CuScTe2 (#11), temperature: 300; self-consistent phonons (a learned potential corrected by r²SCAN, on DFT's structure as the potential relaxed it when warm); lowest static frequency in the superlattice at 300 K by SCPH in a potential corrected to r2SCAN: 29 cm⁻¹; static frequency of the softest mode that doubles the cell at 300 K by SCPH in a potential corrected to r2SCAN: 33 cm⁻¹; static frequency of the lowest optical mode at Γ at 300 K by SCPH in a potential corrected to r2SCAN: 62 cm⁻¹; static frequency of the lowest optical mode at Γ, if it's polar, at 300 K by SCPH in a potential corrected to r2SCAN: 62 cm⁻¹; anharmonicity σ at 300 K by SCPH in a potential corrected to r2SCAN: 0.27; volume at 300 K by SCPH in a potential corrected to r2SCAN: 26.56 Å³ per atom
CaFPZn (#129), temperature: 300; self-consistent phonons (a learned potential corrected by r²SCAN, on DFT's structure as the potential relaxed it when warm); lowest static frequency in the superlattice at 300 K by SCPH in a potential corrected to r2SCAN: 46 cm⁻¹; static frequency of the softest mode that doubles the cell at 300 K by SCPH in a potential corrected to r2SCAN: 46 cm⁻¹; static frequency of the lowest optical mode at Γ at 300 K by SCPH in a potential corrected to r2SCAN: 77 cm⁻¹; static frequency of the lowest optical mode at Γ, if it's polar, at 300 K by SCPH in a potential corrected to r2SCAN: 77 cm⁻¹; anharmonicity σ at 300 K by SCPH in a potential corrected to r2SCAN: 0.27; volume at 300 K by SCPH in a potential corrected to r2SCAN: 16.63 Å³ per atom
Cl4NaPr (#143), temperature: 300; self-consistent phonons (a learned potential corrected by r²SCAN+rVV10, on DFT's structure as the potential relaxed it when warm); lowest static frequency in the superlattice at 300 K by SCPH in a potential corrected to r2SCAN: 41 cm⁻¹; static frequency of the softest mode that doubles the cell at 300 K by SCPH in a potential corrected to r2SCAN: 41 cm⁻¹; static frequency of the lowest optical mode at Γ at 300 K by SCPH in a potential corrected to r2SCAN: 50 cm⁻¹; static frequency of the lowest optical mode at Γ, if it's polar, at 300 K by SCPH in a potential corrected to r2SCAN: 50 cm⁻¹; anharmonicity σ at 300 K by SCPH in a potential corrected to r2SCAN+rVV10: 0.26; volume at 300 K by SCPH in a potential corrected to r2SCAN: 23.84 Å³ per atom
Ca3SbN (P63/mmc), temperature: 300; self-consistent phonons (a learned potential corrected by r²SCAN, on DFT's structure as the potential relaxed it when warm); lowest static frequency in the superlattice at 300 K by SCPH in a potential corrected to r2SCAN: 38 cm⁻¹; static frequency of the softest mode that doubles the cell at 300 K by SCPH in a potential corrected to r2SCAN: 38 cm⁻¹; static frequency of the lowest optical mode at Γ at 300 K by SCPH in a potential corrected to r2SCAN: 46 cm⁻¹; anharmonicity σ at 300 K by SCPH in a potential corrected to r2SCAN: 0.21; volume at 300 K by SCPH in a potential corrected to r2SCAN: 23.71 Å³ per atom; vibrational free energy at 300 K by SCPH in a potential corrected to r2SCAN: -8.0 meV per atom; vs experimental value: Ca3SbN (Pm-3m): volume = 22.87 Å³/atom (diffraction)
KBaVO4 (Pnma), temperature: 300; self-consistent phonons (a learned potential corrected by r²SCAN, on DFT's structure as the potential relaxed it when warm); lowest static frequency in the superlattice at 300 K by SCPH in a potential corrected to r2SCAN: 23 cm⁻¹; static frequency of the softest mode that doubles the cell at 300 K by SCPH in a potential corrected to r2SCAN: 23 cm⁻¹; static frequency of the lowest optical mode at Γ at 300 K by SCPH in a potential corrected to r2SCAN: 35 cm⁻¹; anharmonicity σ, with zero-point motion, at 300 K by SCPH in a potential corrected to r2SCAN: 0.23; volume at 300 K by SCPH in a potential corrected to r2SCAN: 17.28 Å³ per atom; vibrational free energy at 300 K by SCPH in a potential corrected to r2SCAN: 16.3 meV per atom; vs experimental value: volume = 16.99 Å³/atom (diffraction)
ILaO2Sr (#63), temperature: 300; self-consistent phonons (a learned potential corrected by r²SCAN, on DFT's structure as the potential relaxed it when warm); lowest static frequency in the superlattice at 300 K by SCPH in a potential corrected to r2SCAN: 13 cm⁻¹; static frequency of the softest mode that doubles the cell at 300 K by SCPH in a potential corrected to r2SCAN: 21 cm⁻¹; static frequency of the lowest optical mode at Γ at 300 K by SCPH in a potential corrected to r2SCAN: 40 cm⁻¹; static frequency of the lowest optical mode at Γ, if it's polar, at 300 K by SCPH in a potential corrected to r2SCAN: 40 cm⁻¹; anharmonicity σ at 300 K by SCPH in a potential corrected to r2SCAN: 0.22; volume at 300 K by SCPH in a potential corrected to r2SCAN: 25.13 Å³ per atom
CuScTeSe (P21/m), temperature: 300; self-consistent phonons (a learned potential corrected by r²SCAN, on DFT's structure as the potential relaxed it when warm); lowest static frequency in the superlattice at 300 K by SCPH in a potential corrected to r2SCAN: 23 cm⁻¹; static frequency of the softest mode that doubles the cell at 300 K by SCPH in a potential corrected to r2SCAN: 28 cm⁻¹; static frequency of the lowest optical mode at Γ at 300 K by SCPH in a potential corrected to r2SCAN: 66 cm⁻¹; static frequency of the lowest optical mode at Γ, if it's polar, at 300 K by SCPH in a potential corrected to r2SCAN: 66 cm⁻¹; anharmonicity σ at 300 K by SCPH in a potential corrected to r2SCAN: 0.28; volume at 300 K by SCPH in a potential corrected to r2SCAN: 24.90 Å³ per atom
delafossite CuInO2 (R-3m), temperature: 300; self-consistent phonons (a learned potential corrected by r²SCAN, on DFT's structure as the potential relaxed it when warm); lowest static frequency in the superlattice at 300 K by SCPH in a potential corrected to r2SCAN: 32 cm⁻¹; static frequency of the softest mode that doubles the cell at 300 K by SCPH in a potential corrected to r2SCAN: 32 cm⁻¹; static frequency of the lowest optical mode at Γ at 300 K by SCPH in a potential corrected to r2SCAN: 123 cm⁻¹; static frequency of the lowest optical mode at Γ, if it's polar, at 300 K by SCPH in a potential corrected to r2SCAN: 123 cm⁻¹; anharmonicity σ at 300 K by SCPH in a potential corrected to r2SCAN: 0.23; volume at 300 K by SCPH in a potential corrected to r2SCAN: 13.77 Å³ per atom; vs experimental value: volume = 13.60 Å³/atom (diffraction)